First-principles data

Crystal  Space group  Case  Method  Result  measured
Nb  -  [001] axis strained uniaxially by +0.75%  BLYP  density of states within about 0.2 eV of the Fermi level 1.695 states/eV per atom; mean Fermi velocity 5.119 10⁵ m/s; Drude plasma energy (mean over directions) 8.852 eV; Drude plasma energy (in the basal plane) 8.880 eV; Drude plasma energy (along c) 8.798 eV; resistivity times mean free path, ρλ (mean over directions) 4.002 10⁻¹⁶ Ω m²  unstrained Nb (Im-3m): plasma energy 7.21 eV (from infrared Drude fit, optical), plasma energy 7.91 eV (from infrared Drude fit, optical), product of resistivity and mean free path 3.7 10⁻¹⁶ Ω m² (the empirical constant of Goodman and Kuhn)
Hf3Si2  P4/mbm  -  r2SCAN  absorption of a small sphere in water (400 to 700 nm) 14 μm²/μm³; absorption of a small sphere in water (700 to 1350 nm) 6.1 μm²/μm³  -